Simulation summary

Q: What does r2SCAN give for orthorhombic BaSr2Au4 [Immm]?
A: The V/N is 29.1 Å3/atom.

Q: What does r2SCAN+rVV10 give for trigonal RbHfNOF6 [P3m1]?
A: The V/N is 15.2 Å3/atom.

Task: estimate the r2SCAN result for tetragonal Ba3YCu4O8 [P4/mmm].
Answer: V/N 15.0 Å3/atom

Task: estimate the r2SCAN result for rhombohedral Al3B2As4Sb [R3m].
Answer: V/N 20.4 Å3/atom

Q: What does r2SCAN+U give for rhombohedral Rb2NaVF6 [R-3m]?
A: The V/N is 15.1 Å3/atom.
As measured, Rb2NaVF6 (Fm-3m) has a volume of 15.18 Å³/atom (diffraction).

Task: estimate the r2SCAN result for orthorhombic TlTaWO6 [Ima2].
Answer: V/N 15.7 Å3/atom

Task: estimate the r2SCAN+SOC result for Mg2LaPd2 [Fmmm].
Answer: V/N 21.5 Å3/atom

Q: What does r2SCAN give for tetragonal Fe2PtAu [P4/mmm]?
A: The V/N is 14.4 Å3/atom.

Task: estimate the r2SCAN result for orthorhombic BaP10 [Cmc21].
Answer: V/N 23.0 Å3/atom

Task: estimate the r2SCAN result for tetragonal Ce2MgNi2 [P4/mbm].
Answer: V/N 20.4 Å3/atom

Task: estimate the r2SCAN result for cubic silicon [Ia-3] (uniaxial strain ε = -1.2% along [111]).
Answer: V/N 18.2 Å3/atom
Experiment gives unstrained Si (Ia-3) a volume of 18.26 Å³/atom (diffraction).

Task: estimate the GFN1-xTB (tight binding) result for monoclinic Nb10Cr [C2/m].
Answer: V/N 18.2 Å3/atom

Task: estimate the r2SCAN result for tetragonal ScZrN2 [P4/mmm].
Answer: V/N 11.7 Å3/atom

Task: estimate the r2SCAN result for cubic hafnium monosilicide [F-43m].
Answer: V/N 27.5 Å3/atom
In the lab, HfSi (Pnma) shows a volume of 16.97 Å³/atom (diffraction).

Task: estimate the SevenNet-l3i5 (machine-learned potential) result for C40 vanadium disilicide.
Answer: V/N 12.8 Å3/atom
As measured, VSi2 (P6222) has a volume of 12.82 Å³/atom (diffraction).

Q: What does PET-OMAD-S (machine-learned potential) give for Pd4Se [P-421c] (+2.4% uniaxial strain along [001])?
A: The V/N is 15.4 Å3/atom.

Task: estimate the r2SCAN result for cubic Ni4AuSe8 [F-43m].
Answer: V/N 20.1 Å3/atom

Task: estimate the MACE-MPA-0 (machine-learned potential) result for rhombohedral Sr2AuCu [R3m].
Answer: V/N 34.5 Å3/atom

Q: What does r2SCAN give for a statistically disordered mixed crystal of Hf0.233Mg0.767Rh [Pm-3m]?
A: The V/N is 15.3 Å3/atom.

Task: estimate the r2SCAN+U result for triclinic Fe11V2O4(PO4)7 [P1].
Answer: V/N 11.8 Å3/atom

Task: estimate the r2SCAN+rVV10 result for CsRb2KBr4 [P2/m].
Answer: V/N 40.7 Å3/atom

Task: estimate the HSE06 result for orthorhombic InAlB2Sb4 [Pmm2].
Answer: V/N 24.4 Å3/atom

Q: What does r2SCAN give for tetragonal MnCo4Ge6 [I-42m]?
A: The V/N is 14.4 Å3/atom.

Q: What does PBEsol give for trigonal Ta2WSiC4 [P3m1] ((0001) in-plane biaxial strain of +0.75%)?
A: The V/N is 12.8 Å3/atom.